| Compound | Space group | System | Theory | Remark | Result | experiment |
|---|---|---|---|---|---|---|
| Co2CrTi3(PO4)6 | No. 146 | - | r2SCAN+U | - | magnetic moment at the Cr site 2.40 Bohr magnetons | - |
| ScAl2F9 | No. 164 | - | EV93 | - | relative permittivity εr (electronic contribution, averaged over directions) 1.988; orientationally averaged refractive index in the long-wavelength limit 1.410; optical anisotropy Δn (ne − no) 0.006 | - |
| Al2PSb | P3m1 | +3% uniaxial strain along [11-20] | HSE06 hybrid DFT | - | theoretical E_gap 0.7 eV | - |
| Bi2GeTe4 | No. 166 | - | r2SCAN with the gap of HSE06, with independent particles | - | k_film(193 nm) 1.21; real part of the film's complex refractive index at 193 nm 1.13 | - |
| In6TeO12 | No. 148 | electrons in the conduction band | r2SCAN + spin-orbit coupling | - | thermopower at 900 K for a doping level of 1e+18 cm⁻³ -440 uV/K; thermopower at 900 K for a doping level of 1e+19 cm⁻³ -247 uV/K; thermopower at 900 K for a doping level of 1e+20 cm⁻³ -92 uV/K | - |
| Sr2Sc2O5 | No. 62 | - | r2SCAN meta-GGA | - | crystallographic density Dx 4.42 g/cm³; energy relative to the most stable decomposition products 62 meV/atom; atomisation energy per atom 6.31 eV/atom | - |
| MgLi2SiTe4 | No. 121 | - | optB88-vdW | - | incompressibility 26 GPa | - |
| CuAlS2 (110)/La2Zr2O7 (110) stack | - | - | r2SCAN+rVV10 with HSE06 band edges | - | valence band lineup (CuAlS2 measured from La2Zr2O7) 1.77 eV; conduction band lineup (CuAlS2 measured from La2Zr2O7) -0.642 eV | - |
| SrBiO2Cl | No. 63 | - | HSE06 hybrid DFT | - | theoretical lowest direct bandgap 4.65 eV | band gap = 3.5 eV (powder) |
| SrCaIrZn | R3m | - | r2SCAN+rVV10 | - | ⟨V_Bader⟩(Sr) 29.2 Å3; ⟨V_Bader⟩(Ca) 29.2 Å3; ⟨V_Bader⟩(Ir) 40.2 Å3; ⟨V_Bader⟩(Zn) 20.5 Å3 | - |
| SrSeO3 | No. 11 | O self-interstitial, in the growth limit that most favours this defect | r2SCAN with HSE06 band edges | - | energy of formation for net charge +1 with the electron chemical potential at the VBM 1.90 eV; energy of formation for net charge 0 with the electron chemical potential at the VBM 2.62 eV; energy of formation for net charge -1 with the electron chemical potential at the VBM 4.62 eV; energy of formation for net charge -2 with the electron chemical potential at the VBM 8.05 eV | - |
| AlGaN (Al fraction 0.1875)–In0.25Al0.3125Ga0.4375N heterointerface, pseudomorphic on Al0.1875Ga0.8125N(10−10) | - | - | HSE06 + spin-orbit coupling | this method failed a lab check: barrier for holes | valence band lineup (Al0.1875Ga0.8125N measured from In0.25Al0.3125Ga0.4375N) -0.0822 eV | - |